Calculations on CsRb3Sr2Ca2As4 (space group Fmm2) (at 1 GPa) with r2SCAN yield a mean atomic volume of 36.3 Å³ per atom.
Calculations on RhSnTe (space group No. 14) with r2SCAN yield a mean atomic volume of 22.6 Å³ per atom.
Calculations on ZrSi₂ (space group No. 63) ((001)-plane biaxial strain: -3%) with LDA yield a mean atomic volume of 15.3 Å³ per atom. When unstrained ZrSi2 (Cmcm) is measured, the volume is 16.71 Å³/atom (diffraction).
With PBEsol, we obtain for Pb3Sn2Se5 (space group I4/mmm) (+0.5% biaxial strain in the (001) plane) a mean atomic volume of 27.8 Å³ per atom.
With PBEsol, we obtain for Zr₄PtCu (space group No. 97) a mean atomic volume of 19.0 Å³ per atom.
Calculations on LaRhSi (space group P4/nmm) with r2SCAN yield a mean atomic volume of 22.1 Å³ per atom.
With r2SCAN, we obtain for SrBe(OH)₄ (space group No. 142) a mean atomic volume of 9.6 Å³ per atom. Experiment gives it a volume of 9.79 Å³/atom (293 K, diffraction).
Calculations on Y₂C electride with revTPSS yield a mean atomic volume of 22.9 Å³ per atom. As measured, it has a volume of 22.71 Å³/atom (diffraction).